half-Heusler TiPtGe, at a pressure of 5 GPa / OFR2 / volume: 16.9 Å³/atom
BN (Fmm2, orthorhombic), at a pressure of 2 GPa / rev-vdW-DF2 / volume: 8.5 Å³/atom [observed: BN (F-43m) at ambient pressure: volume = 5.91 Å³/atom (diffraction)]
La$_{3}$NS$_{3}$ (Pnma, orthorhombic) / DFT (r2SCAN) / volume: 24.3 Å³/atom
Cs$_{4}$AgSb$_{2}$Cl$_{12}$ (R$\bar{3}$m, rhombohedral) / r2SCAN+rVV10 / volume: 30.2 Å³/atom
CrRuRh4 (C2/m) / DFT (r2SCAN) / volume: 13.6 Å³/atom
Cu$_{4}$Sn (R$\bar{3}$m, rhombohedral) / vdW-DF-cx / volume: 13.5 Å³/atom
Sr$_{2}$Mn$_{4}$Si$_{3}$Ge (Amm2, orthorhombic) / DFT (r2SCAN) (remark: doubtful: the cells may be in different spin or electronic states, so their differences needn't come from the stated change) / volume: 19.9 Å³/atom
Ca2LaYIn4Si4 (C2/m) / DFT (r2SCAN) / volume: 25.0 Å³/atom
Ni6Au3Zn2Cu (C2/m) / DFT (PBEsol) / volume: 12.5 Å³/atom
Cu$_{6}$AlGe (Pmm2, orthorhombic) / DFT (r2SCAN) / volume: 12.2 Å³/atom
ScZn8 (I4/mmm) / DFT (r2SCAN) / volume: 15.1 Å³/atom
K$_{2}$PoCl$_{6}$ (P2$_{1}$/c, monoclinic) / r2SCAN+rVV10 / volume: 29.4 Å³/atom